DFT results

formula	space group	case	method	result	measured
Ti2N (dititanium nitride)	No. 63	-	PBEsol+DMFT	electronic specific heat coefficient 4.698 mJ/(mol K²)	-
Al5Rh4V	No. 123	-	DFT-r2SCAN	E_coh 5.41 eV/atom; density of states at the Fermi energy 0.32 per eV per atom; band-structure Sommerfeld coefficient γ_band 7.7 mJ/(mol K²); ρ 7.35 g cm⁻³	-
α-quartz SiO2	P3221	-	DFT-PBEsol	lowest zone-center optical phonon frequency (negative if imaginary) 121.4 cm⁻¹; basal-plane linear expansion coefficient α_⊥ at 300 K 15.47 ppm/°C; linear thermal expansivity along c at 300 K 11.39 ppm/°C; macroscopic Grüneisen parameter at 300 K 0.665; C_P(T = 300 K) 45.60 J/(mol K); entropy at 298.15 K 44.10 J/(mol K)	linear thermal expansion coefficient = 13.2 10⁻⁶/K (α-quartz, single crystal, in the basal plane), linear thermal expansion coefficient = 7.97 10⁻⁶/K (α-quartz, single crystal, along c), Grüneisen parameter = 0.7 (α, hexagonal, high-temperature value, thermal expansion), heat capacity = 44.4 J/(mol K) (298.15 K, evaluated compilation), standard entropy = 41.46 J/(mol K) (c II, 298.15 K, crystalline form stable below 848 K)
Cs2LiCdF6	Fm-3m	-	DFT-r2SCAN	E above hull 54 meV per atom; E_coh 3.49 eV/atom; density of states at the Fermi energy 0.49 per eV per atom; band-structure Sommerfeld coefficient γ_band 11.4 mJ/(mol K²); ρ 5.05 g cm⁻³	-
PtRuTa2	No. 65	-	PBEsol+DMFT	electronic specific heat coefficient 4.936 mJ/(mol K²)	-
AlPtRh6	No. 12	-	DFT-r2SCAN	E above hull 46 meV per atom; E_coh 5.51 eV/atom; density of states at the Fermi energy 1.11 per eV per atom; band-structure Sommerfeld coefficient γ_band 20.96 mJ/(mol K²); ρ 12.55 g cm⁻³; SOC-corrected formation energy -0.273 eV/atom	-
BaTi4(PO4)6	R-3	-	DFT-r2SCAN	vibrational entropy at 50 K 38 J/(mol K); vibrational entropy at 100 K 136 J/(mol K); vibrational entropy at 200 K 360 J/(mol K); vibrational entropy at 298 K 560 J/(mol K); vibrational entropy at 600 K 1026 J/(mol K); vibrational entropy at 1000 K 1432 J/(mol K)	-
TaRu2Al6	Fmmm	-	PBEsol+DMFT	electronic specific heat coefficient 20.547 mJ/(mol K²)	-
BiRh3H	No. 221	-	DFT-r2SCAN	E above hull 0.0 meV per atom; E_coh 4.27 eV/atom; density of states at the Fermi energy 0.61 per eV per atom; band-structure Sommerfeld coefficient γ_band 7.15 mJ/(mol K²); ρ 13.05 g cm⁻³; SOC-corrected formation energy -0.033 eV/atom	-
Mg3Nd	No. 225	-	r²SCAN+rVV10, harmonic, at constant volume	r2SCAN harmonic phonon heat capacity at 298 K 94.0 J/(mol K)	-
CuBSe2	C2/m	-	PBEsol+DMFT	electronic specific heat coefficient 1.760 mJ/(mol K²)	-
NiCoZrSi2	No. 119	uniaxial strain ∥ [001]: +2%, transverse dimensions constant	PBEsol+DMFT	electronic specific heat coefficient 18.250 mJ/(mol K²)	-
SnRh	No. 62	biaxially strained by -2.4% in the (100) plane	PBEsol+DMFT	electronic specific heat coefficient 2.000 mJ/(mol K²)	-
Ni2PtCo3W2	No. 25	at the lattice parameters of Fe2Co3PtNi2	PBEsol+DMFT	electronic specific heat coefficient 19.552 mJ/(mol K²)	-
AlZn3Sc6	No. 11	-	DFT-r2SCAN	E above hull 54 meV per atom; E_coh 3.53 eV/atom; density of states at the Fermi energy 0.74 per eV per atom; band-structure Sommerfeld coefficient γ_band 17.5 mJ/(mol K²); ρ 4.11 g cm⁻³	-
CuPSe	No. 31	-	PBEsol+DMFT	electronic specific heat coefficient 2.475 mJ/(mol K²)	-